Calculated properties

r2SCAN with HSE06 band edges predicts that Li2Mg2(SO4)3 [Pbcn] (remark: only lower bounds) has a p type limit above valence band of 1.24 eV.

HSE predicts that orthorhombic Br2 K5 O4 Sb1 [Amm2, #38] has a calculated band gap of 3.6 eV.

r²SCAN predicts that cubic Ca2 In1 Zn1 [Fm-3m, #225] has a permittivity at 633 nm (ε1) of -4.5 and a permittivity at 633 nm (ε2) of 12.

r2SCAN+rVV10 with HSE06 band edges gives Hg on Li's site in CsLiHgTe2 [I-4m2] (remark: further charges may be stable) a unpaired electrons (charge +1) of 0.00 and a unpaired electrons (charge 0) of 1.

HSE predicts that monoclinic Ca1 Cr1 Cu1 S3 (1 0 -1) [P21/m, #11] (Ca-terminated, with S beneath, from the bulk band edges) has a surface electron affinity of 1.6 eV.

SG4 gives trigonal Cd5 Pb1 Se4 Te2 [P3m1, #156] a volume of 32 Å³ per atom.

r2SCAN+rVV10 with HSE06 band edges predicts that a Sn(100) coating on HfGeO4(001) has an electron barrier of 1.47 eV.

r²SCAN gives LaRhCuAl5 [Imm2] a resistivity times mean free path along worst axis of 20.9 ×10⁻¹⁶ Ω m².

HSE predicts that Nb on Ti's site in Ca2Ti3O8 [C2/m] (site 4h at 0 0.27 0.5) (remark: further charges may be stable) has a transition level above valence band (+1/0) of 3.80 eV and a transition level below conduction band (+1/0) of 0.62 eV.

r2SCAN+U predicts that inverse spinel CuFe2O4 [Imma, #74] has a net magnetic moment of 0.0 μB per atom. Experimentally, CuFe2O4 (spinel) has a saturation moment per atom of 0.186 μB.

r²SCAN predicts that zeta-Mn2N [Pbcn] (remark: without LO-TO splitting) has a highest zone-center phonon frequency of 565 cm⁻¹.

r²SCAN gives hexagonal As1 La1 Pd1 [P-6m2, #187] a states at the Fermi level of 0.26 per eV per atom.

LDA gives K2CdBr2Cl2 [C2/m] a lowest optical phonon at the zone centre (negative if imaginary) of 58.38 cm⁻¹.

PET-OMAD-S+D3(BJ) (machine-learned potential) gives monoclinic Cd1 H6 Ru1 Sr1 [Cm, #8] a lowest optical phonon at the zone centre (negative if imaginary) of 131.0 cm⁻¹.

r2SCAN+U predicts that orthorhombic O5 W2 [Cmmm, #65] has a plasma frequency of 3.50 eV, a rms Fermi velocity of 7.48 ×10⁵ m/s, a resistivity times mean free path of 32.0 ×10⁻¹⁶ Ω m², a lowest plasma frequency of 0.67 eV, a highest plasma frequency of 5.62 eV and a resistivity times mean free path along best axis of 13.0 ×10⁻¹⁶ Ω m².

r2SCAN+rVV10 gives GdBi [Fm-3m] a formation energy of -1.1 eV per atom.

r2SCAN+U gives monoclinic Cu1 F6 Sr1 Zn1 [C2, #5] a field gradient Vzz (Sr) of -2.90 ×10²¹ V/m², a field gradient's asymmetry (Sr) of 0.17, a quadrupole coupling size (Sr) of 21.4 MHz, a highest NQR line (Sr) of 3.56 MHz, a field gradient Vzz (Cu) of 29.5 ×10²¹ V/m² and a field gradient's asymmetry (Cu) of 0.00.

r2SCAN with the coupling to phonons gives orthorhombic Ge1 Pd1 Sm1 [Pnma, #62] a Sommerfeld coefficient γ in r2SCAN of 6.59 mJ/(mol K²).

r2SCAN with HSE06 band edges predicts that O_i in triclinic Hf1 O8 Ti3 [P-1, #2] has a zero phonon line (electron capture at charge -1) of 2.26 eV, a relaxation energy (electron capture at charge -1) of 1.40 eV, a mean phonon energy (electron capture at charge -1) of 59 meV, a lower bound on the Huang Rhys factor (electron capture at charge -1) of 23.6, a classical barrier to nonradiative capture (electron capture at charge -1) of 0.13 eV and an emission peak if radiative (electron capture at charge -1) of 0.86 eV.

r2SCAN+rVV10 predicts that a random alloy of PtSeS [P-3m1] has a volume of 20 Å³ per atom.

SCAN+rVV10 gives C54-TiSi2 (uniaxial [001] strain of +2.4%) a volume of 14 Å³ per atom. Experiment gives unstrained TiSi2 (Fddd) a volume of 14.14 Å³/atom (diffraction).

r²SCAN predicts that ZnSc2S4 thiospinel has a lattice thermal conductivity along a at 300 K by the Boltzmann equation in r2SCAN of 9.07 W/(m K), a lattice thermal conductivity along b at 300 K by the Boltzmann equation in r2SCAN of 9.07 W/(m K), a lattice thermal conductivity along c at 300 K by the Boltzmann equation in r2SCAN of 9.07 W/(m K), a free path beyond which half of the heat is carried at 300 K by the Boltzmann equation in r2SCAN of 132.0 nm, a mean lattice thermal conductivity with one isotope of each element at 300 K by the Boltzmann equation in r2SCAN of 9.14 W/(m K) and a share of the heat-carrying phonons' scattering that is by four-phonon collisions at 300 K by the Boltzmann equation in r2SCAN of 5.6 %.

r²SCAN gives Y4AsP2S [P2/m] an elastic constant (C44) of 76.1 GPa, an elastic constant (C55) of 76.5 GPa, an elastic constant (C66) of 63.4 GPa, an elastic constant (C15) of -20.3 GPa, an elastic constant (C25) of 19.0 GPa and an elastic constant (C35) of -0.4 GPa.

r2SCAN0+SOC predicts that monoclinic Hg8 S6 Se1 Te1 [Pm, #6] has a volume of 27 Å³ per atom.